Within r²SCAN, Ti3Nb2WAl2 (space group R3m) is found to have a volume per atom of 17 Å³ per atom.
Ga3AlP4 (space group R3m) was studied in GFN1-xTB (tight binding), where its volume per atom equals 22 Å³ per atom.
rock-salt YS (space group Fm-3m) was studied in r²SCAN, where its volume per atom equals 21 Å³ per atom. As measured, it has a volume of 20.65 Å³/atom (diffraction).
cubic strontium chloride (-0.5% isotropic strain within the (110) plane) was studied in PET-MAD-S 1.6 (machine-learned potential), where its volume per atom equals 28 Å³ per atom. When unstrained SrCl2 (Fm-3m) is measured, the volume is 28.23 Å³/atom (diffraction).
Ag2Te3 (space group Fdd2, orthorhombic) was studied in r2SCAN+rVV10, where its volume per atom equals 30 Å³ per atom.
double perovskite Ba2MgWO6 (space group Fm-3m) (-0.8% biaxial strain in the (001) plane) was studied in optB88-vdW, where its volume per atom equals 13 Å³ per atom. Measurements on unstrained Ba2MgWO6 (Fm-3m) find a volume of 13.32 Å³/atom (diffraction).
3R-copper scandium oxide was studied in PET-OMAD-S (machine-learned potential), where its volume per atom equals 13 Å³ per atom. In experiments on it, the volume is 12.75 Å³/atom (diffraction).
MgZn(CN2)2 (space group R-3m) was studied in r2SCAN+rVV10, where its volume per atom equals 11 Å³ per atom.
KNaHg2Bi2 (space group P-4m2, tetragonal) was studied in r²SCAN, where its volume per atom equals 31 Å³ per atom.
HfGeAs2Te6 (space group Cm) (no spin) was studied in r2SCAN+rVV10, where its volume per atom equals 30 Å³ per atom.
CaIn4Pb4 (space group I4/mmm) was studied in r²SCAN, where its volume per atom equals 29 Å³ per atom.
Within PBE, LaRu2Si2 (space group I4/mmm) is found to have a volume per atom of 18 Å³ per atom.
Within r²SCAN, CsBaBiF6 (space group Cmcm) is found to have a volume per atom of 19 Å³ per atom.
Within r2SCAN+rVV10, KSiBO4 (space group R-3m, rhombohedral) is found to have a volume per atom of 12 Å³ per atom.
NaBa2LaSi2O8 (space group P-3m1, trigonal) was studied in HSE06, where its volume per atom equals 14 Å³ per atom.
Within r²SCAN, PbLaO2Cl (space group P4/mmm, tetragonal) is found to have a volume per atom of 21 Å³ per atom.
Within PBEsol, Ca2AsBr (space group I41/amd, tetragonal) is found to have a volume per atom of 27 Å³ per atom.
Al3PN2 (space group P3m1, trigonal) was studied in PET-OMAD-S (machine-learned potential), where its volume per atom equals 13 Å³ per atom.
Within PBEsol, rocksalt tantalum carbide (space group Fm-3m, cubic) is found to have a volume per atom of 11 Å³ per atom. Measurements on TaC (Fm-3m) find a volume of 11.04 Å³/atom (diffraction).
Within r2SCANh, KAgC2O5 (space group P-1, triclinic) is found to have a volume per atom of 13 Å³ per atom.
Hf5Ge3B (space group P63/mcm) was studied in r2SCAN+rVV10, where its volume per atom equals 17 Å³ per atom.
Within MACE-MPA-0 (machine-learned potential), lithium iodide (space group Fm-3m, cubic) (+1% [001] uniaxial strain) is found to have a volume per atom of 28 Å³ per atom. Measurements on unstrained LiI (Fm-3m) find a volume of 27.00 Å³/atom (diffraction).
wurtzite germanium carbide (-1% isotropic strain within the (0001) plane) was studied in GFN1-xTB (tight binding), where its volume per atom equals 12 Å³ per atom.
trifluoramine oxide (space group R3m, rhombohedral) was studied in r2SCAN+D4, where its volume per atom equals 15 Å³ per atom.
Within PBEsol, Mg2SbI (space group I-42d) is found to have a volume per atom of 36 Å³ per atom.
Within r²SCAN, Cr2MoAsO8 (space group Immm, orthorhombic) is found to have a volume per atom of 10 Å³ per atom.
KTaO3 (space group Pm-3m) (-3% uniaxial strain along [001]) was studied in PBEsol, where its volume per atom equals 12 Å³ per atom. Experiment gives unstrained KTaO3 (Pm-3m) a volume of 12.69 Å³/atom (298 K, diffraction).
Within r²SCAN, GdRhH3 (space group Pm-3m, cubic) is found to have a volume per atom of 10 Å³ per atom.
Within r2SCAN+rVV10, GaAsBr (space group R-3m, rhombohedral) is found to have a volume per atom of 27 Å³ per atom.
Within LDA, Zr2CN (space group P4/mmm) is found to have a volume per atom of 12 Å³ per atom.
B11 ZrAg (space group P4/nmm, tetragonal) was studied in RPBE, where its volume per atom equals 21 Å³ per atom. In experiments on it, the volume is 19.85 Å³/atom (diffraction).
TiBe2B4 (space group Immm, orthorhombic) was studied in r²SCAN, where its volume per atom equals 8 Å³ per atom.